DFT results

* CdFeCl4 in I-4: hybrid DFT (HSE06) computed Eg (direct) 3.48 eV
* orthorhombic perovskite NaOsO3: hybrid DFT (HSE06) computed Eg (direct) 1.76 eV [lab value: band gap 0.1 eV (extrapolated to 0 K, by optical conductivity)]